Simulation summary

crystal	symmetry	system	theory	remark	result	observed
amorphous Si79Ca21 oxide	-	-	r2SCAN+rVV10	a learned potential made the glass; this method failed its lab check; its conductivities tend to be low	Allen-Feldman thermal conductivity (600 K) 1.01 W/(m K)	-
C6H6AgNO4	P21/c	-	r2SCAN+rVV10	-	bulk over shear modulus 2.69; longitudinal sound speed 3.93 km/s; transverse sound speed 1.96 km/s; mean sound speed 2.20 km/s; Debye temperature 309 K; minimum lattice thermal conductivity 0.98 W/(m K)	-
C8H4CuN2O4	Pnma	-	r2SCAN+rVV10	-	nearest neighbours (C–H) 1.08 Å; nearest neighbours (C–O) 1.22 Å; nearest neighbours (C–N) 1.33 Å; nearest neighbours (Cu–O) 1.97 Å	-
tetragonal Mo1 N3 V1 Zr1	No. 107	-	MACE-MPA-0 (machine-learned potential)	-	bulk modulus 261 GPa	-
monoclinic Sb1 Se2	No. 12	2D sheet, 2 layers	rev-vdW-DF2	-	surface ionization energy 5.23 eV	-
ZrO₂(001) [P4₂/nmc] on a MgAl₂O₄(100) [Fd3̄m] substrate	-	-	r2SCAN+rVV10	-	shortest distance across 1.81 Å	-
tetragonal P1 S1 U1	No. 129	neutral S antisite on the P site (S_P), 24-atom cell	PBEsol+D3(BJ)-ATM	-	density of states within about 0.4 eV of the Fermi level 1.589 states/eV per atom; spin polarisation near the Fermi level 63.17 %; net spin moment of the cell 15.88 μB; largest spin moment on one atom 1.713 μB	-
LaSbTe	P4/nmm	-	r2SCAN+rVV10	-	calculated band gap with spin-orbit coupling 0.00 eV	-
TmMg(100) [Pm3̄m] on top of Nd₂O₂Te(102) [I4/mmm]	-	-	r2SCAN+rVV10 with HSE06 band edges	this method failed a lab check: a barrier's change between two metals on one substrate; 4f levels left out	electron barrier 0.14 eV; hole barrier 2.03 eV	-
MgGaSi	Pnma	-	DFT-r2SCAN	-	colour CIELAB (L*) 83; colour CIELAB (a*) 2; colour CIELAB (b*) -6; colour CIELAB (C*) 6	-
monoclinic Er1 Pm2 Te6 Tl3	No. 12	-	r2SCAN+rVV10	-	mean electron effective mass 0.62 electron masses	-
InAlPAs	P2221	-	DFT-PBEsol	without LO-TO splitting	highest zone-center phonon frequency 391 cm⁻¹	-
tetragonal Rb1 Se4 Tl2 V1	No. 121	-	r2SCAN+rVV10	-	field gradient Vzz (V) 2.62 ×10²¹ V/m²; field gradient's asymmetry (V) 0.00; quadrupole coupling size (V) 3.29 MHz; highest NQR line (V) 0.705 MHz; field gradient Vzz (Se) -5.95 ×10²¹ V/m²; field gradient's asymmetry (Se) 0.99	-
triclinic Li2 O6 V3	No. 1	-	r2SCAN+U	-	energy above hull 54 meV/atom; density 4.07 g/cm³	-
tetragonal Al5 Ti4 Zn1	No. 83	-	DFT-r2SCAN	-	nearest neighbours (Ti–Zn) 2.71 Å; nearest neighbours (Al–Al) 2.74 Å	-
monoclinic La₂Si₂O₇ (lanthanum disilicate)	No. 14	-	DFT-r2SCAN	-	energy above hull 57 meV/atom; cohesive energy 6.80 eV/atom; density 4.64 g/cm³	La2Si2O7 (monoclinic, P21/c): density 4.85 g/cm³
tetragonal Au2 Cu1 Mo1	No. 99	-	DFT (LDA)	-	density of states within about 0.2 eV of the Fermi level 0.543 states/eV per atom	-
cubic BAs	F-43m	-0.8% uniaxial strain along [110]	GFN1-xTB (tight binding)	without LO-TO splitting	highest zone-center phonon frequency 712 cm⁻¹	unstrained BAs (zinc blende, F-43m): highest zone-centre phonon 698 cm⁻¹ (single crystal, 294 K, Raman spectroscopy)
triclinic C₂₄H₃₂O₅	No. 1	-	r2SCAN+rVV10	-	formation energy -0.21 eV per atom	-
PdCuAu2	P4/mmm	-	DFT-r2SCAN	-	calculated band gap with spin-orbit coupling 0.00 eV	-
tetragonal Ag1 Ca2 Cu1	No. 123	-	DFT-r2SCAN	-	plasma frequency 6.22 eV; rms Fermi velocity 6.99 ×10⁵ m/s; resistivity times mean free path 9.81 ×10⁻¹⁶ Ω m²; lowest plasma frequency 6.08 eV; highest plasma frequency 6.49 eV; resistivity times mean free path along best axis 9.43 ×10⁻¹⁶ Ω m²	-
orthorhombic Ba1 Mg4 Zn1	No. 51	-	DFT-r2SCAN	-	absorption of a small sphere in water (400 to 700 nm) 14 μm²/μm³; absorption of a small sphere in water (700 to 1350 nm) 4.5 μm²/μm³	-
monoclinic Ga1 Rb1 S2	No. 15	at 300 K	r2SCAN+rVV10	-	lattice thermal conductivity (a) 1.4 W/(m K); lattice thermal conductivity (b) 1.4 W/(m K); lattice thermal conductivity (c) 0.74 W/(m K)	-
triclinic ordered Sr₁.₅Ca₀.₅PbSnO₆	No. 1	-	DFT-r2SCAN	-	hole mass (harmonic mean over directions) 2.700 m_e; highest zone-centre vibration of the computed cell 669.7 cm⁻¹; energy of mixing from Sr2PbSnO6 and Ca2PbSnO6 in the P21/c structure 6.440 meV/atom	-
tetragonal Ag1 Bi1 Cr2 O8	No. 82	Cr vacancy (V_Cr), site 2d at 0 0.5 0.75, in equilibrium with the phases into which the crystal would decompose	r2SCAN with HSE06 band edges	By its imaginary polar vibration the perfect crystal would distort at 0 K, and these numbers are for the undistorted form	formation energy with Fermi level at valence band top (charge +1) 2.61 eV; formation energy with Fermi level at valence band top (charge -1) 5.78 eV; formation energy with Fermi level at valence band top (charge -2) 7.23 eV; formation energy with Fermi level at valence band top (charge -3) 8.81 eV; formation energy with Fermi level at valence band top (charge -4) 10.67 eV	-
LiPb(112̄0) [R3̄m] on a K₂PtS₂(011) [Immm] substrate	-	-	r2SCAN+rVV10	-	shortest distance across 2.45 Å; interface dipole 1.58 eV	-
trigonal Cu4 Na1 S4	No. 164	-	DFT-r2SCAN	-	shear modulus 23.3 GPa; Young's modulus 62.6 GPa; Poisson ratio 0.34; density 4.46 g/cm³; hydrostatic bulk modulus 63.4 GPa; universal anisotropy index 3.1	-
trigonal Co3 Fe2 Si1	No. 164	-	DFT-r2SCAN	-	shear modulus 121 GPa; Young's modulus 306 GPa	-
tetragonal O5 Sc2 Se1 Sr3	No. 123	-	N12	-	formation energy -2.88 eV per atom	-
tetragonal Ba₂TiGe₂O₈ (barium titanium germanate)	No. 100	-	DFT-r2SCAN	-	mean Bader charge (Ba) 1.68 e; mean Bader charge (Ti) 2.28 e; mean Bader charge (Ge) 2.42 e; mean Bader charge (O) -1.31 e	-
monoclinic Ga3 N2 Y7	No. 10	Cd substitutional on Ga (Cd_Ga) (16-fold site), 1 in 6	DFT-PBEsol	-	substitution energy 0.45 eV	-
γ′-trinickel aluminide	No. 221	-	r2SCAN+rVV10	-	largest atomic moment 0.36 μB; magnetisation 0.24 T; size of the spin polarisation at Fermi level 60 %; lead of parallel spins over the best other order 27 meV per magnetic atom	ordered moment 0.075 μB (cubic Cu3Au type (L1_2), for Ni, magnetisation), saturation moment per atom 0.0563 μB (magnetization measurement)